The element V has an electron affinity of 51 kJ/mol.

The electron affinity of the Cr atom is 65 kJ/mol.